First-principles data

We ran PBE0-1/3 on Br incorporated on the C sublattice (Br_C) in AgNCO [P21/m] (1 out of 8) (remark: doubtful) and found that its computed largest energy gap near the Fermi level is 2.831 eV.
We ran r2SCAN+rVV10 on Rh(111) on ZrN(001) (rock salt structure) and found that its interfacial work of separation is 3.78 J/m^2, its work of adhesion (limited to the metal's work of cohesion) is 3.78 J/m^2, its equilibrium contact angle is 65.4 degrees and its interface spacing is 2.37 Å.
We ran HSE on NbO2 [P21/c] and found that its computed electronic band gap is 1.01 eV. In the lab, NbO2 (I41/a) shows a band gap of 0.88 eV.
When BiVO3F [P21/c] is calculated with r2SCAN+U, the effective DOS Nv (T = 300 K) is 1.3e+21 cm^-3, the energy separation to the next valence band of the same spin is 0.00 eV and the absolute energy difference between the majority- and minority-spin VBMs is 1.37 eV.
When ZrCuSiP [P4/nmm] is calculated with r²SCAN, the plasma frequency is 3.3 eV, the rms Fermi velocity √⟨v_F²⟩ is 0.67 ×10⁶ m/s, the logarithmic average phonon frequency ω_log is 29 meV, the λ-weighted rms phonon frequency √⟨ω²⟩ is 33 meV, the λ⟨ω²⟩ is 170 meV² and the phonon energy ħω where cumulative λ(ω) reaches λ/2 is 34 meV.
When CrO(OH) [Pmn21] (at 600 K) is calculated with r2SCAN+U, the a-axis lattice thermal conductivity is 25 W m⁻¹ K⁻¹, the κL,b is 16 W m⁻¹ K⁻¹ and the lattice thermal conductivity along the c axis is 20 W m⁻¹ K⁻¹.
We ran r²SCAN on CuMgF4 [I4/mcm] and found that its energy above the hull (EAH) is 77 meV per atom, its cohesive energy per atom is 4.28 eV atom⁻¹ and its theoretical density is 4.36 g/cc.
We ran r²SCAN on Ni2RhCu [P4/mmm] and found that its C11 is 348 GPa, its C12 is 116 GPa, its C13 is 176 GPa, its C33 is 258 GPa, its C44 is 143 GPa and its C66 is 81.9 GPa.
We ran r2SCAN+rVV10, for the best-conducting or the mean polarisation on LiRhAl3 [Cmcm] (remark: above a zero of ε1 at 1.70 eV that is too damped to count) and found that its Epl of the lowest plasmon mode (best-conducting or average polarization) is 18.41 eV.
We ran HSE12s on FeB [P-6m2] (+0.75% uniaxial strain along [1-100]) and found that its volume per atom is 7.7 Å^3/atom. When unstrained FeB (Pnma) is measured, the volume is 8.23 Å³/atom (300 K, diffraction).
We ran HSE on Mg2SiO4 [Fd-3m] and found that its computed electronic band gap is 7.02 eV. Experiment gives Mg2SiO4 (forsterite, Pnma) a band gap of 8.4 eV (single crystal).
When Hf3Zr3RuSb2 [P-62m] is calculated with r²SCAN, the theoretical density is 9.976 g/cc, the average nearest-neighbor distance ⟨dNN⟩ is 2.835 Å, the length of lattice vector a is 7.825 Å, the lattice parameter c is 3.621 Å and the mean Ru-site bond distance (CN = 6) is 2.640 Å.
We ran HSE on PdAlSn [F-43m] and found that its min. optical phonon freq. at Γ (imag. as negative) is 173.5 cm⁻¹.
When Cs3Tm2BiTe6 [C2/m] is calculated with r2SCAN+rVV10, the mean Bader basin volume V_Bader of Cs is 39.9 Å^3, the mean Bader basin volume V_Bader of Tm is 16.9 Å^3, the mean Bader basin volume V_Bader of Bi is 26.5 Å^3 and the mean Bader basin volume V_Bader of Te is 47.5 Å^3.
We ran HSE on the Fe2O(SO4)2(11-1) surface [C2/m] (outermost layer O (out of OS), subsurface O, S (out of OS) and O, from the bulk band edges) and found that its surface electron affinity (EA) is 6.57 eV.
When C18H16CuNa2O16 [P-1] is calculated with r2SCAN+rVV10, the hole mass along an axis tilted 9° from [10−1] is 7.6 m0 and the hole mass along an axis tilted 20° from [1−11] is 45 m0.
When InNbTeO5(TeO3) [Pca21] is calculated with r2SCAN+SOC, the valence-band spin splitting is 0.00 meV, the spin splitting ΔCB is 21 meV and the k-linear conduction-band spin-splitting coefficient is 0.31 eV Å.
We ran HSE on valence-band holes in ErOF [R-3m] and found that its (S²σ/τ)_max at T = 300 K is 18 ×10¹⁰ W/(m K² s), its (S²σ/τ)_max at T = 600 K is 32 ×10¹⁰ W/(m K² s) and its (S²σ/τ)_max at T = 900 K is 38 ×10¹⁰ W/(m K² s).
When a vacant Ga site (Va_Ga) in Mg2Ga2SeS4 [P-3m1] (growth conditions most conducive to defect formation) is calculated with r2SCAN+rVV10 with HSE06 band edges (remark: further charges may be stable), the charge-state +1 formation energy (EF at the VB maximum) is 2.30 eV, the charge-state -1 formation energy (EF at the VB maximum) is 2.29 eV, the charge-state -2 formation energy (EF at the VB maximum) is 2.69 eV and the charge-state -3 formation energy (EF at the VB maximum) is 3.61 eV.
We ran GGA-PBEsol on Ta3AlC [Cmcm] and found that its modulus of rigidity is 105 GPa and its E is 272 GPa.
When La2NF2 [P-3m1] is calculated with r2SCAN+rVV10, the fraction of daylight transmitted by a 10-nm-thick film is 84 %, the energy width ΔE of the hyperbolic window is 1.11 eV and the average interband dielectric loss factor ε″ over the 800–2500 nm band is 2.2.
We ran r2SCAN+rVV10 on Pnma TcP3(100) on Pn-3m Cu2O(111) and found that its interfacial work of separation is 1.91 J/m^2, its shortest interatomic distance across the interface is 2.23 Å and its interface dipole (ID) is 0.0885 eV.
When monoclinic PrSc3(BO3)4 (at 300 kelvin) is calculated with r²SCAN, the third-order anharmonic force in classically sampled thermal configurations as a percent of the harmonic force is 13, the Γ_4ph as a percentage of Γ_total for heat-carrying phonons is 19 and the tunnelling contribution as a percentage of thermal conductivity is 22.
When TaHSe2 [R3m] is calculated with r2SCAN+rVV10, the energy above the hull (EAH) is 0.0 meV per atom, the cohesive energy per atom is 4.88 eV atom⁻¹, the theoretical density is 8.31 g/cc and the E_form (SOC) is -0.852 eV atom⁻¹.